formula	symmetry	system	experiment	method	remark	result
Ba$_{3}$Hf$_{2}$PbO$_{9}$	P-3m1	-	-	r²SCAN	doubtful: two programs disagree under PBEsol	static dielectric constant ε$_{0}$ 34.6
cadmium titanium oxide	Pmc2$_{1}$	-	CdTiO3 (perovskite, Pnma): density 6.32 g/cm³	r²SCAN	-	convex hull distance ΔE$_{hull}$ 26 meV atom⁻¹; cohesive energy per atom 5.38 eV atom⁻¹; ρ 6.28 g cm⁻³
TaRuRhZn	F-43m	(111) slab, outermost layer Zn, subsurface Ru and, on the other side, outermost layer Rh, subsurface Ta	-	r²SCAN	-	averaged surface energy E$_{surf}$ 2.95 J m⁻²; mean surface stress (f$_{xx}$ + f$_{yy}$)/2 (tension positive) 2.4 N/m
3R-indium monoselenide	-	under biaxial strain of -2% in the (0001) plane	unstrained InSe (gamma (layered), R3m): highest zone-centre phonon 227 cm⁻¹ (Raman)	rev-vdW-DF2	without LO-TO splitting	top zone-centre optical mode 226 cm-1
CsRbCaH$_{4}$	I4mm	-	-	r²SCAN	-	magnitude of C$_{Q}$(Rb) 0.335 MHz; highest NQR transition frequency for Rb 0.168 MHz; EFG tensor eigenvalue V$_{zz}$ for Ca -0.54 ×10²¹ V/m²; EFG asymmetry parameter η at the Ca site 0.00; magnitude of C$_{Q}$(Ca) 0.530 MHz; highest NQR transition frequency for Ca 0.113 MHz
Fe$_{11}$Si$_{5}$	Pm-3m	Si 2p XPS peak, reference: silicon, in space group 227	-	r²SCAN	-	Fermi-level-referenced binding energy (BE) 99.37 eV; BE shift 0.58 eV; initial-state CLS 0.64 eV; core-hole screening contribution to the binding energy shift -0.07 eV
BiCoO(AsO4)	P-1	at 600 K	-	r²SCAN+U	-	cubic-to-harmonic force ratio in percent at classical thermal displacements 22; % of heat-carrying phonon scattering from 4ph processes 14; tunnelling contribution as a percentage of thermal conductivity 23
SrRu$_{2}$O$_{6}$	P-31m	-	-	r²SCAN	-	total magnetic moment per atom 0.00 μ_B/atom
Sn$_{3}$PbS$_{8}$	P422	-	-	SOGGA	doubtful: it includes the strain energy of another functional's geometry	formation enthalpy -0.27 eV atom⁻¹
WAlSe$_{2}$S$_{2}$	Cmmm	-	-	SOGGA	-	V/N 19.9 Å³/atom
KScO$_{2}$	R-3m	$\mathrm{K_{i}}$	-	r²SCAN with HSE06 band edges	further charges may be stable	(+1/0) defect level below the bottom of the conduction band 0.49 eV
Co$_{3}$Ni$_{2}$	R-3m	-	Co0.6Ni0.4 (alloy, Fm-3m): saturation moment per atom 1.33 μB	GGA-PBEsol	-	total magnetic moment per atom 1.22 μ_B/atom